r2SCAN run on tetragonal AlCLa2Y (space group P4/mmm, no. 123) finished: average volume per atom = 26.9 Å3/atom
vdW-DF2 run on rhombohedral CdO (space group R3m, no. 160) finished: average volume per atom = 18.1 Å3/atom [measured: CdO (Fm-3m): volume 12.94 Å³/atom (diffraction)]
r2SCAN run on tetragonal InMoNb2 (space group P4/mmm, no. 123) finished: average volume per atom = 18.2 Å3/atom
r²SCAN+rVV10 run on monoclinic Br3Cd2Cl (space group Pm, no. 6) finished: average volume per atom = 27.9 Å3/atom
r²SCAN+U run on rhombohedral Cr2LuMo5O12 (space group R3, no. 146) finished: average volume per atom = 11.6 Å3/atom
MACE-MPA-0+D3(BJ) (machine-learned potential) run on C5H11NO2 (space group P21/c), at 6 GPa finished: average volume per atom = 7.2 Å3/atom [measured: C5H11NO2 (P21/c) at ambient pressure: volume 8.79 Å³/atom (100 K, diffraction)]
rVV10 run on PtSSe (space group Cm) finished: average volume per atom = 20.8 Å3/atom
r²SCAN+rVV10 run on Cu2CdSnSeS3 (space group Cm) finished: average volume per atom = 21.7 Å3/atom